Calculated properties

Task: estimate the G0W0@r2SCAN+U result for Ni₄O₈Sr (R3̄m) (start: r²SCAN+U).
Answer: splitting between majority- and minority-spin CBMs (r²SCAN+U+G0W0) 0.00 eV and energy separation between the spin-up and spin-down VBMs in one-shot GW starting from r2SCAN+U 0.00 eV

Task: estimate the r2SCAN with HSE06 band edges result for an O self-interstitial in CaGa₂O₄ (Pna2₁).
Answer: zero-phonon line energy E_ZPL for capture of a hole by the defect with charge -1 2.77 eV and classical barrier ΔE_b for non-radiative hole capture in the -1 charge state 0.03 eV

Q: What does r²SCAN give for MgSc4S5 (I4/m)?
A: The CIELAB lightness L* is 78, the CIELAB a* is -1, the b* value is 72 and the C* value in CIELAB color space is 72.

Q: What does r²SCAN give for Ba₂FeO₆Sc (Fm3̄m)?
A: The V/N is 12.8 Å³ per atom.

Q: What does HISS+SOC give for O₆SrW₂ (C2/m) ((001) biaxial strain, ε = -1%)?
A: The minimum optical phonon frequency ω_min at the Γ point (imaginary modes negative) is 115.8 cm-1.

Task: estimate the r2SCAN+rVV10 result for MoNb₂Se₂Te₄ (R3m).
Answer: logarithmic derivative of the magnetic moment with respect to volume 0.90 and modulus of hydrostatic compression 32.8 GPa

Q: What does r2SCAN-L give for Cu₂InO₄Sc (C2/m) (remark: doubtful: it includes the strain energy of another functional's geometry)?
A: The E_f is -1.91 eV/atom.

Q: What does rev-vdW-DF2 give for Te-site B in Nb₅Te₄ (I4/m) (site fraction 1/12)?
A: The mean density of states in a window of roughly ±0.4 eV centred on E_F is 0.588 states/eV per atom.

Task: estimate the HSE06 result for As-site C (site 3 of 5) in As₅Ga₄In₄P₃ (Pm) (site fraction 1/10).
Answer: calculated max. energy gap near E_F 0.869 eV and calculated gap between the highest occupied and lowest unoccupied levels 0.000 eV

Task: estimate the B3LYP result for NaCl-type BaO.
Answer: static ε_r 58.7
As measured, BaO (Fm-3m) has a static permittivity of 34 (dielectric measurement up to radio frequencies).

Task: estimate the GGA-PBEsol result for a neutral vacant Pt site (site 4 of 5) in Pt₁₄RhW (P4/mmm) (32 atoms per supercell).
Answer: mean density of states in a window of roughly ±0.4 eV centred on E_F 1.143 states/eV per atom

Task: estimate the PET-OMAD-S+D3(BJ) (machine-learned potential) result for HfK₂Li₂S₄ (C2/m) (remark: without LO-TO splitting).
Answer: highest-frequency Γ mode without LO–TO splitting 500 cm-1

Task: estimate the r²SCAN result for the 119Sn Mössbauer spectrum of Na3Pu3SnS8 (R-3m).
Answer: tin isomer shift referenced to SnO₂ or CaSnO₃ 1.40 mm/s, Mössbauer quadrupole splitting of tin 0.11 mm/s, electric field gradient V_zz at Sn -1.32 ×10²¹ V/m² and asymmetry parameter of the electric field gradient at Sn 0.00

Task: estimate the r²SCAN result for IrV₅W₂ (I4/mmm).
Answer: ω_p 4.91 eV, root-mean-square Fermi velocity 5.62 ×10⁵ m/s, ρλ 12.4 ×10⁻¹⁶ Ω m², ω_p,min 4.90 eV, max. plasma freq. 4.94 eV and resistivity × MFP along the best axis 12.2 ×10⁻¹⁶ Ω m²

Q: What does M11-L give for Ag₂SeTe₂ (C2/m) ((001) biaxial strain, ε = -1.5%)?
A: The mean density of states in a window of roughly ±0.2 eV centred on E_F is 0.592 states/eV per atom.

Task: estimate the r2SCAN+rVV10 result for Cu₂GeTe₃(010) [Imm2]/GaSb(110) [F4̄3m].
Answer: shortest interatomic distance across the interface 2.53 Å and interface dipole potential step ΔV -0.0289 eV